First-principles data

mullite-type Bi2Fe4O9 / optB88-vdW / Fe spin moment 3.51 Bohr magnetons / O spin moment 0.18 Bohr magnetons; vs measured: ordered moment = 3.52 μB (single crystal, for Fe, 15 K, single-crystal neutron diffraction)